Simulation summary

- ZrSeS (space group P2/m): r2SCAN+rVV10 formation energy per atom -1.61 eV/atom
- 3R-WS2, free-standing 2D crystal, 4L: optB88-vdW (remark: doubtful) VBM depth below vacuum 5.27 eV [observed: WS2 (R3m): surface ionisation energy 5.74 eV (film, 1 layer)]
- LiZnP (space group F-43m): PET-MAD-S 1.6 (machine-learned potential) formation energy per atom -0.67 eV/atom
- MnSbS2Br (space group C2/m), (010) slab, thickness t = 3.8 Å: DFT (PBEsol) net magnetic moment μ 1.00 Bohr magnetons per atom
- SrAl2P2 (space group P63/mmc): r2SCAN meta-GGA mass density 2.96 g cm⁻³, formation energy with respect to competing phases 52 meV per atom, E_coh 4.01 eV/atom
- alpha-Na2B4O7 (space group P-1): HSE06 hybrid DFT calculated Eg (direct) 6.55 eV
- ZrGeO3 (space group R-3): rev-vdW-DF2 mass density 4.38 g cm⁻³, formation energy with respect to competing phases 198 meV per atom
- CuAu-ordered CuGaS2 (space group P-4m2), non-spin-polarized: r2SCAN meta-GGA calculated energy gap 0.89 eV [observed: CuGaS2 (phase not stated): band gap 2.4 eV (direct)]
- CsCl-type YTl: DFT-LDA (remark: without LO-TO splitting) maximum zone-center phonon frequency (no LO-TO splitting) 106 cm⁻¹
- PdAgSnSb (space group P3m1): PW91 cell volume per atom 22.6 A^3/atom
- Cs2Ga2Sn3O10 (space group C2/m): r2SCAN meta-GGA G 52 GPa, Young modulus 137 GPa
- RbMnTi2O6 (space group C2/m): r2SCAN+U+rVV10 mass density 4.04 g cm⁻³, formation energy with respect to competing phases 12 meV per atom
- ordered W0.5Mo0.5C (space group P-6m2): PET-MAD-S 1.6 (machine-learned potential) formation energy per atom -0.21 eV/atom
- Li11Cu7Sb2 (space group P-3m1): r2SCAN meta-GGA α_sol (flat surface) 48 %, −ε′/ε″ (555 nm) 0.19, 555 nm reflectivity 47 %, T_vis (daylight, 10 nm thick film) 34 %, polarization-dependent reflectance difference (555 nm) 21 points, ratio of the second-largest to the largest principal plasma energy 1
- KHCl2 (space group I4/mcm): r2SCAN meta-GGA net magnetic moment μ 0.00 Bohr magnetons per atom
- TaNbC2 (space group P4/mmm): MACE-MPA-0 (machine-learned potential) min. optical phonon freq. at Γ (imag. as negative) 139.9 cm⁻¹